Simulation summary

At the HSE06 level, Cu2Mo3Se4 (#2) shows a calculated band gap of 0.0 eV.
According to WC, cubic antiperovskite Ca3GeO (Pm-3m) (at 3 GPa) has a volume of 20 Å³ per atom. Experimentally, Ca3GeO (Pm-3m) at ambient pressure has a volume of 21.14 Å³/atom (diffraction).
According to r2SCAN+rVV10 with HSE06 band edges, Bi_i in LaBi3Te6 (#11) has a unpaired electrons (charge +3) of 0.00, a unpaired electrons (charge +2) of 1 and a unpaired electrons (charge +1) of 0.00.
At the HSE06 level, In5GaP2Sb4 (#8) shows a formation energy of -0.2 eV per atom.
According to r2SCAN, Tc2H (#164) has a colour CIELAB (L*) of 82, a colour CIELAB (a*) of 0.00, a colour CIELAB (b*) of -5 and a colour CIELAB (C*) of 5.
According to r2SCAN, Rb2GaTe3O12 (#166) has a Curie temperature of 66 K, a mean field temperature of 87 K, a Curie Weiss temperature of 87 K and a magnon bandwidth of 432 meV.
According to r2SCAN, HfV5Mo6 (#71) has an interband ε2 (0.5 eV) of 93, an interband ε2 (0.75 eV) of 50, an interband ε2 (1 eV) of 31, an interband ε2 (1.25 eV) of 26, an interband ε2 (1.5 eV) of 27 and an interband ε2 (2 eV) of 27.
At the PBEsol+DMFT level, neutral Cu_i in KNaTiF6 (#149) (supercell of 27 atoms) shows a largest lasting moment of a d shell in the paramagnet of 0.964 μB and a largest instantaneous moment of a d shell of 1.288 μB.
According to r2SCAN, K2C3O3N3H (Cmcm) has a distance to the next valence band of 0.03 eV.
According to r2SCAN+rVV10 with HSE06 band edges, the B2 TmTl (110)/wolframite-type InNbO4 (110) contact (remark: this method failed a lab check: a barrier's change between two metals on one substrate; 4f levels left out) has an electron barrier of 0.682 eV and a hole barrier of 4.19 eV.
At the r2SCAN level, TiPt8 (#139) shows a unscreened plasma energy of free electrons of 5.97 eV, a least unscreened plasma energy over polarisations of 5.83 eV, a plasmonic quality −ε1/ε2 at 633 nm of 0.26, a sunlight absorbed by an opaque piece of 29 %, a daylight through a 10 nm film of 12 % and a width of hyperbolic range of 0.00 eV.
At the LDA level, skippenite (Bi2Se2Te) (R-3m) (+0.75% biaxial strain in the (0001) plane) shows a lowest optical phonon at the zone centre (negative if imaginary) of 45.83 cm⁻¹.